## ZrTe5 (zirconium pentatelluride) (space group Cmcm), (041) facet, terminated by Te (out of 3 Te), with Te, Zr, Te, 3 Te, 2 Te (out of 3 Te) and Te beneath
r2SCAN+rVV10 results
outward relaxation of surface Te atoms relative to the slab center: 0.08 angstrom

## Lu2IrCo (space group P4/mmm), at 2.5 GPa
CHGNet 0.3.0 (machine-learned potential) results
cell volume per atom: 17.8 A^3/atom

## BaMn2Ga9 (space group P6/mmm)
DFT (r2SCAN) results
Ba-site Vzz: 0.79 ×10²¹ V/m²
asymmetry parameter of the electric field gradient at Ba: 0.00
Ba NQCC (absolute value): 4.50 MHz
max. NQR freq. (Ba): 2.25 MHz
Mn-site Vzz: 3.51 ×10²¹ V/m²
asymmetry parameter of the electric field gradient at Mn: 0.00

## Mg3VO4 (space group P2/c), -2.4% biaxial strain in the (100) plane
mTASK results
maximum site-projected spin moment: 2.685 Bohr magnetons

## beta-strontium cyanamide
DFT (LDA) results
lattice parameter along the a axis: 3.878 angstrom
cell length c: 14.957 angstrom
experimental value: a = 3.973, c = 15.028 Å (293 K, diffraction)

## LuAs2O4Cl (space group P4/mmm), with the lattice vectors of LuSb2O4Cl
hybrid DFT (HSE06) results
calculated minimum direct band gap: 1.630 eV

## LaNiPdSnSb (space group P4/nmm)
DFT (r2SCAN) results
wavelength at the reflectance minimum: 460 nm
reflectance at the dip: 38 %

## ordered Ba0.2Sr0.8S (space group Immm), T = 300 K
r2SCAN+rVV10 results
phonon thermal conductivity (κph): 6.6 W/(m·K)
monoisotopic lattice thermal conductivity: 6.7 W/(m·K)
lattice thermal conductivity at a grain size of 100 nm: 3.7 W/(m·K)
lattice contribution to the thermal diffusivity: 4.8 mm²/s
CV: 1.39 MJ/(m³ K)
heat-capacity-weighted phonon–phonon linewidth in per cent of frequency: 1.3